At the r2SCAN+U level, double perovskite La2NiRuO6 shows a Bader volume averaged over La sites of 17.3 Å^3, a Bader volume averaged over Ni sites of 8.4 Å^3, a Bader volume averaged over Ru sites of 10.4 Å^3 and a Bader volume averaged over O sites of 11.6 Å^3.
According to PET-OMat-S (machine-learned potential), NaCaLuH6 (P-6) (at 2.5 GPa) has a minimum optical phonon frequency ω_min at the Γ point (imaginary modes negative) of 51.22 cm^-1.
At the PBEsol+DMFT level, a (010) slab of LiMnF4 (P2_1/c, monoclinic) (slab thickness = 7.0 Å) shows a largest local d moment surviving at long times in the paramagnet of 3.927 μ_B and a largest instantaneous d-shell moment m_inst of 3.980 μ_B.
At the r²SCAN level, a (11-23) slab of Mn4AlSi3 (R3, rhombohedral) shows a surface energy σ of 1.71 J/m2.
According to r²SCAN, NaRhF4 (Pnna, orthorhombic) has a mean atomic volume of 13.4 Å^3/atom.
At the HSE06 level, Ga4Si2TeSe (I-4, tetragonal) shows a mean atomic volume of 24.6 Å^3/atom.
According to r²SCAN, SrCuZn2 (Cmcm, orthorhombic) has a shear modulus G of 25 GPa and an elastic modulus (E) of 64 GPa.
As measured, unstrained ScNbO4 (monoclinic wolframite-type, P2/c) has a band gap of 4.8 eV (powder, UV-vis diffuse reflectance). According to r2SCAN+SOC, wolframite-type ScNbO4 (P2/c) (+2% uniaxial strain along [001]) has a calculated smallest valence-to-conduction band gap at the same k-point of 3.956 eV.